In experiments on NbO2 (I41/a), the volume is 11.72 Å³/atom (diffraction). α-niobium dioxide was studied in MACE-MPA-0 (machine-learned potential), where its volume per atom equals 12.2 Å^3/atom.